Debye temperature: calculated and measured

hexagonal LaCl3. Experiment gives 239 K (calorimetric, relaxation calorimetry). Calculations give 228.1 K with PBE, 246.1 K with PBEsol, 208.4 K with PET-OMAD-S (machine-learned potential), 245 K with r2SCAN and 213.4 K with RPBE.

TlSe-type TlInTe2. Measurements give 148 K (TlSe type). Calculations give 149.8 K with PBEsol, 129.6 K with PET-MAD-S 1.6 (machine-learned potential) and 137.1 K with PET-OMAD-S (machine-learned potential).

SrCo2As2 (I4/mmm). In the lab it is 322 K (ThCr2Si2-type uncollapsed tetragonal, calorimetric, low-temperature heat capacity). Calculations give 317 K with r2SCAN.

hexagonal ReB2 (P63/mmc). In the lab it is 738 K (polycrystal, 300 K, from elastic constants, resonant ultrasound spectroscopy) and 731 K (hexagonal ReB2 type, 295 K, from elastic constants, resonant ultrasound spectroscopy). Calculations give 740 K with PBEsol, 776 K with r2SCAN0, 750 K with r2SCAN, 767 K with HSE06 and 765 K with PBE0.

bcc Li. Experiment gives 344 K (low-temperature value), 335 K (referred to 0 K) and 352 K. Calculations give 349 K with r2SCAN.

Cs (Im-3m). Measurements give 40 K (bcc), 38 K (bcc), 39 K (0 K, calorimetric, low-temperature limit) and 39.5 K (calorimetric, low-temperature limit). Calculations give 53.4 K with PET-MAD-S 1.6 (machine-learned potential) and 41 K with r2SCAN.

Ta4Pd3Te16 (C2/m). In the lab it is 148.8 K (calorimetric, T³ term of the low-temperature heat capacity), 159.1 K (monoclinic layered, calorimetric, low-temperature specific heat) and 159 K (from the low-temperature heat capacity, on a dozen single crystals). Calculations give 169 K with r2SCAN+rVV10.

TlNi2Se2 (I4/mmm). Experiment gives 175 K (single crystal, calorimetric, T^3 term of normal-state heat capacity below 4 K). Calculations give 197 K with r2SCAN.

LaFeAsO (P4/nmm). In the lab it is 320 K (in the orthorhombic, antiferromagnetic phase, from the low-temperature heat capacity, on single crystals). Calculations give 335 K with r2SCAN.

NiSe2 (Pa-3). Measurements give 297 K (calorimetric, low-temperature limit). Calculations give 333.3 K with PET-OMAD-S (machine-learned potential) and 337.1 K with PBEsol.

α-Al. Experiment gives 394 K (fcc), 395 K (fcc) and 428 K (fcc). Calculations give 466 K with PBEsol, 383.8 K with HSE06, 534 K with r2SCAN+D4, 446.7 K with PBE and 460 K with PBE0.

CuAu-type NaBi. Experiment gives 140 K (tetragonal, calorimetric, low-temperature heat capacity). Calculations give 163.6 K with PW91, 165 K with r2SCAN+rVV10, 161.7 K with PET-OMAD-S (machine-learned potential), 162.6 K with PBE and 172 K with PBEsol.

LaNi2Cu3 (P6/mmm). Experiment gives 322.9 K (Haucke compound, polycrystal, calorimetric, low-temperature calorimetry). Calculations give 343 K with r2SCAN.

orthopyroxene-type MnGeO3. Experiment gives 230 K (orthopyroxene (enstatite type), calorimetric, from heat capacity between 15.6 and 29 K). Calculations give 405 K with PBEsol, 414 K with LDA, 438 K with r2SCAN, 390 K with PBE and 437 K with HSE06.

PrNi5 (P6/mmm). Experiment gives 230 K (hexagonal) and 334 K (calorimetric). Calculations give 373 K with PBE, 397 K with LDA, 386 K with r2SCAN, 335 K with BLYP and 404 K with revPBE+D3.